Computed values

formula	symmetry	case	experiment	method	average volume per atom [Å³/atom]
ordered Ta₀.₅Nb₀.₅W	P4/mmm	-	-	GGA-PBEsol	16.5
MgMn₂N₂	C2/m	-	-	r²SCAN	10.5
TiTaW₂	P4mm	-	-	r²SCAN	16.5
HgCdAsBr	I212121	-	-	r²SCAN	32.9
cooperite (platinum monosulfide)	-	-	volume 18.36 Å³/atom (diffraction)	GGA-PBEsol	18.3
Ba₂FeRuO₆	C2/m	-	-	PBE+U	13.9
alpha-ditantalum carbide	-	-	volume 13.77 Å³/atom (293 K, diffraction)	GGA-PBEsol	13.6
ordered W₀.₂₅Mo₀.₇₅	P4/mmm	-	-	GGA-PBE	15.9
K₄HCl₂	R3̄m	-	-	GGA-PBE	35.4
Cu2SiTe3	Imm2	-	-	r2SCAN+rVV10	25.6
NaTl-type LiZn	-	-	volume 15.14 Å³/atom (diffraction)	GGA-PBE	14.6
NaRh6AlSi3	P-6m2	-	-	r²SCAN	14.4
Ga₂AlBN₄	P4̄2m	+2.25% biaxial strain parallel to (001)	-	GGA-PBEsol	9.8
YTiSi	P4/nmm	-	-	r2SCAN+rVV10	20.5
niobium subcarbide (Nb₂C)	P3̄m1	P = 12 GPa	-	PET-OMAD-S (machine-learned potential)	13.1
K2SnBi2	Ibam	-	-	r2SCAN+rVV10	41.4
EuScAl₂O₆	Pmc2₁	-	-	r²SCAN	9.9
NbV₂B₆	P6/mmm	-	-	r²SCAN	8.2
Fe₂ZrSi₂	I4/mmm	-	-	PET-OMAD-S (machine-learned potential)	13.4
Pb(PF₆)₂	P4̄m2	-	-	r2SCAN+rVV10	14.0
CsRuBr₃	P6₃/mmc	-	-	r²SCAN	31.3
Lu2Fe3Al	P63/mmc	-	-	r²SCAN	16.4
UNb₅B₄	P4/m	-	-	GGA-PBE	13.2
alpha-gallium(III) nitride	-	-	volume 11.52 Å³/atom (diffraction)	RPBE	12.2